First-principles data

| compound | space group | system | measured | functional | remark | result |
|---|---|---|---|---|---|---|
| m-HfO2 | - | C substitutional on O paired with a W substitutional on Hf | - | PBE0 | C_O–W_Hf(+5) has rearranged away from the named sites; the host may rearrange around C_O–W_Hf(+4); C_O–W_Hf can rearrange into a lower defect | charge-state transition level (4+/5+) referenced to the VBM 2.44 eV |
| Y2C2S | C2/c | - | - | r²SCAN | - | formation energy -1.18 eV/atom |
| YRu2AlC | Cmcm, no. 63 | - | - | r²SCAN | - | cell volume per atom 15.6 Å³ per atom |
| Ba3SrRu2O9 | P-3m1, no. 164 | - | - | HSE06 | - | calculated energy band gap 2.60 eV |
| C10H22CoN4O16P4 | P-1, no. 2 | - | - | r²SCAN+U+rVV10 shifted to the HSE06 gap | - | refractive index n (λ → ∞) 1.65; electronic contribution to the dielectric constant 2.72; optical constant n at 589 nm 1.67; optical birefringence (λ → ∞) 0.135; birefringence (λ = 589 nm) 0.143; ν_d 52 |
| YNiAl4 | Cmcm | - | - | r²SCAN | - | mean imaginary dielectric constant ε₂ due to interband transitions at wavelengths of 800 to 2500 nm 37 |
| ScZrN2 | P-3m1, no. 164 | - | - | r²SCAN | - | formation energy -2.07 eV/atom |
| WAs2 | C2/m | +2% uniaxial strain along [010] | WAs2 (C2/m): a = 9.085, b = 3.318, c = 7.69 Å (powder, X-ray diffraction, on the paper's own axes) | r²SCAN | - | lattice parameter a 9.048 Å; b-axis lattice constant 3.416 Å; unit-cell parameter c 7.672 Å; mass per unit volume 10.74 g cm⁻³; average distance from each atom to its closest neighbor 2.547 Å; shortest W–neighbor distance in the first coordination shell 2.580 Å |
| Cs2MgS3 | P21/c, no. 14 | - | - | r²SCAN+rVV10 | - | formation energy -1.31 eV/atom |
| LiAlAs2O7 | C2 | - | - | r²SCAN | - | powder SHG coefficient 1.21 pm/V; maximum SHG coefficient d for parallel pump and harmonic polarizations 1.94 pm/V; Miller coefficient 0.136 pm/V |
| rutile TiO2 | P42/mnm | light: sun, lifetime: 1, gap: HSE06, bands: semilocal | - | AMSET (on r²SCAN+U's bands) | - | electron mobility in the cell 70.8 cm²/Vs; hole mobility μ_p in the solar cell 38.8 cm²/Vs |
| Cs6Pb3SnTe | P63mc, no. 186 | - | - | HSE06 | - | calculated smallest direct gap 1.36 eV |
| Sr3MgTa2O9 | P-3m1, no. 164 | - | - | r²SCAN | - | cell volume per atom 12.8 Å³ per atom |
| Ba2BiV3O11 | P21/c, no. 14 | - | - | r²SCAN | - | stiffness matrix element C46 5.1 GPa |
| amorphous zirconium-oxygen (33.3 at.% Zr and 66.7 at.% O) | - | interstitial Ag atom, averaged over sites | - | r²SCAN | the same calculation in HSE06 failed its lab check; a learned potential made the glass | charge-state transition level (+/2+) referenced to the VBM 0.42 eV; charge-state transition level (0/+) referenced to the VBM 3.45 eV; charge-state transition level (-/0) referenced to the VBM 3.18 eV; charge-state transition level (-/+) referenced to the VBM 3.32 eV |
| La6IrP2Se3 | P-1, no. 2 | - | - | vdW-DF-cx | - | N(E) within ~0.4 eV of E_F 0.541 states/eV per atom |
| V2CoNiSi2 | P-4m2, no. 115 | (001)-plane biaxial strain: +0.5% | - | mBEEF | doubtful | spin polarization near E_F 90.11 % |
| ordered Mg0.5Zn0.5O | Pmc21, no. 26 | (110) facet, MgZnO2-terminated, with MgZnO2 beneath | - | r²SCAN | - | vertical relaxation of surface oxygen (negative towards the centre of the slab) -0.05 Å; vertical relaxation of surface zinc (negative towards the centre of the slab) -0.35 Å; vertical relaxation of surface magnesium (negative towards the centre of the slab) -0.17 Å |
| Fe5Ga | Cmmm, no. 65 | - | - | r²SCAN | - | mass per unit volume 7.99 g cm⁻³; signed distance to the hull of all other phases (positive above) 23 meV atom⁻¹; E_coh per atom 4.43 eV/atom; DOS at E_F 0.52 per eV per atom |
| 4H-SiC | P63mc | Ga on Si's site next to interstitial O | - | HSE06 | - | binding energy (positive = bound) for Fermi level at the valence band maximum 1.28 eV; binding energy (positive = bound) for Fermi level in the middle of the gap -0.25 eV; binding energy (positive = bound) for Fermi level at the conduction band minimum -0.92 eV; binding energy (positive = bound) for neutral pair from neutral constituents 1.09 eV |
| HfTa2N | P4/nmm, no. 129 | interstitial Se atom | - | r²SCAN | with one N atom pushed out of its site, with the framework broken | binding energy of a single interstitial Se atom -0.85 eV |
| Ta4W3Sn | Im-3m, no. 229 | (211) facet | - | r²SCAN+rVV10 | - | surface energy 3.16 J m-2 |
| AgGaSe2 | P-4m2 | at 300 K | - | r²SCAN+rVV10 | - | median MFP of heat-carrying phonons 6.3 nm; κ-weighted median phonon speed 1.9 km/s; median lifetime of heat-carrying phonons 2.7 ps |
| Li8Ta2O9 | P-1, no. 2 | Li monovacancy, 2i site, fractional coordinates 0.45, 0.12, 0.26, growth regime where this defect forms most readily | - | r²SCAN with HSE06 band edges | - | E_form at the VBM (q = +2) 0.75 eV; E_form at the VBM (q = 0) 1.68 eV; E_form at the VBM (q = -1) 3.31 eV |
| K2CdNpO6 | Fm-3m | - | - | r²SCAN | - | NN Np–O separation 1.98 Å; NN Cd–O separation 2.24 Å; NN K–O separation 2.99 Å |
| CrRh | C2/m, no. 12 | - | - | r²SCAN | - | AFM–PM transition temperature T_N 875 K; mean-field ordering temperature 1520 K; Weiss temperature -1860 K; total magnon bandwidth W_mag 411 meV; maximum spin wave speed c_max 120 km/s |
| AuPCl4 | P21/c | - | - | r²SCAN+rVV10 | - | 5d-projected electron count per Au site in the occupied bands 9.5; band center ε_5d − E_VBM of occupied Au states -3.50 eV; 3p-projected electron count per P site in the occupied bands 2.5; 3p-projected electron count per Cl site in the occupied bands 5.3; band center ε_3p − E_VBM of occupied Cl states -3.77 eV |
| Zn2MnPd2O8 | C2/m, no. 12 | (31-1) facet, O-terminated, with O and PdO beneath, from the bulk band edges | - | r²SCAN | - | surface ionization energy 6.70 eV |
| beta-TaON | P21/c, no. 14 | - | - | r²SCAN | - | average LO phonon energy 86 meV |
| CuGa2Cl8 | P21/c, no. 14 | - | - | r²SCAN+U+rVV10 | - | magnitude of the Ga quadrupole coupling constant 30.4 MHz; highest NQR transition frequency for Ga 17.1 MHz |
| MoCo5 | P-62m, no. 189 | - | - | r²SCAN | - | unscreened free-carrier plasma energy ħω_p 3.97 eV; lowest bare plasma energy over all polarisations 3.77 eV; solar energy absorption of an opaque layer 36 %; T_vis of a 10 nm film 11 %; spectral width of the indefinite-permittivity range 0.00 eV; mean imaginary dielectric constant ε₂ due to interband transitions at wavelengths of 800 to 2500 nm 48 |
| largely disordered HfPb/amorphous ZrO2, interfacial oxygen 2 nm⁻² | - | - | - | r²SCAN | a learned potential made the glass; this method failed its lab check | effective work function 3.461 eV |